Calculated properties

According to HSE06, Ba2CoB6O12 (R-3) has an electronic permittivity of 2.87, a refractive index of 1.69, a birefringence of 0.113, a reflectance below the gap of 0.066 and an electronic polarisability of 22.1 Å³ per formula unit.

At the r²SCAN level, tetragonal Zn₂SiSe₄ (I4̄2m, #121) shows an electronic permittivity of 6.12, an ionic permittivity of 2.85, a refractive index of 2.47, a birefringence of 0.033, a reflectance below the gap of 0.180 and an electronic polarisability of 25.3 Å³ per formula unit.

At the HSE06 level, wurtzite aluminum antimonide shows an electronic permittivity of 9.81, a refractive index of 3.13, a birefringence of 0.071, a reflectance below the gap of 0.266 and an electronic polarisability of 10.4 Å³ per formula unit. In the lab, AlSb (F-43m) shows an electronic permittivity of 10.24 and a refractive index of 3.3 (at 2000 nm, 300 K, transmission and reflectance).

At the r2SCAN+U and HSE06 level, double perovskite TaCrCa₂O₆ shows an electronic permittivity of 4.39, an ionic permittivity of 15.6, a refractive index of 2.09, a birefringence of 0.012, a reflectance below the gap of 0.125 and an electronic polarisability of 14.5 Å³ per formula unit.

At the HSE06 level, YSbO4 (P21/c) shows an electronic permittivity of 3.84, a refractive index of 1.96, a birefringence of 0.050, a reflectance below the gap of 0.105 and an electronic polarisability of 8.69 Å³ per formula unit.

According to r2SCAN and r2SCAN+rVV10, monoclinic Ba₃Sb₂S₇ (C2/c, #15) has an electronic permittivity of 5.37, an ionic permittivity of 5.86, a refractive index of 2.32, a birefringence of 0.033, a reflectance below the gap of 0.158 and an electronic polarisability of 49.1 Å³ per formula unit.

At the r²SCAN level, tetragonal AlGaZnSe₄ (I4̄, #82) shows an electronic permittivity of 6.14, an ionic permittivity of 2.84, a refractive index of 2.48, a birefringence of 0.030, a reflectance below the gap of 0.181 and an electronic polarisability of 25.6 Å³ per formula unit.

At the HSE06 level, Eu2(CN2)Cl2 (C2/m) shows an electronic permittivity of 3.39, a refractive index of 1.84, a birefringence of 0.230, a reflectance below the gap of 0.088 and an electronic polarisability of 15.2 Å³ per formula unit.

At the HSE06 level, monoclinic V₂ZnO₄ (Cm, #8) shows an electronic permittivity of 4.67, a refractive index of 2.16, a birefringence of 0.094, a reflectance below the gap of 0.135 and an electronic polarisability of 9.84 Å³ per formula unit.

According to HSE06, triclinic ferrous pyrophosphate (P1̄, #2) has an electronic permittivity of 2.99, a refractive index of 1.73, a birefringence of 0.030, a reflectance below the gap of 0.071 and an electronic polarisability of 11.7 Å³ per formula unit.

At the HSE06 level, triclinic SnAu₂BaSe₃S (P1, #1) shows an electronic permittivity of 6.65, a refractive index of 2.58, a birefringence of 0.357, a reflectance below the gap of 0.195 and an electronic polarisability of 35.0 Å³ per formula unit.

At the r2SCAN+U and HSE06 level, apatite-type Mn₃Ba₅O₁₂F shows an electronic permittivity of 3.31, an ionic permittivity of 8.19, a refractive index of 1.82, a birefringence of 0.017, a reflectance below the gap of 0.084 and an electronic polarisability of 38.1 Å³ per formula unit.

At the r²SCAN level, rhombohedral VGaMg₂O₆ (R3, #146) shows an electronic permittivity of 4.75, an ionic permittivity of 15.1, a refractive index of 2.18, a birefringence of 0.072, a reflectance below the gap of 0.138 and an electronic polarisability of 13.2 Å³ per formula unit.

At the r²SCAN level, monoclinic gallium metaphosphate (Cc, #9) shows an electronic permittivity of 2.62, an ionic permittivity of 3.32, a refractive index of 1.62, a birefringence of 0.016, a reflectance below the gap of 0.056 and an electronic polarisability of 13.0 Å³ per formula unit.

At the r²SCAN level, orthorhombic GaAgCa₂F₈ (Cmmm, #65) shows an electronic permittivity of 2.22, an ionic permittivity of 5.48, a refractive index of 1.49, a birefringence of 0.034, a reflectance below the gap of 0.039 and an electronic polarisability of 12.1 Å³ per formula unit.

According to r²SCAN, rhombohedral ScInB₂O₆ (R3̄, #148) has an electronic permittivity of 3.54, an ionic permittivity of 7.21, a refractive index of 1.88, a birefringence of 0.096, a reflectance below the gap of 0.094 and an electronic polarisability of 11.2 Å³ per formula unit.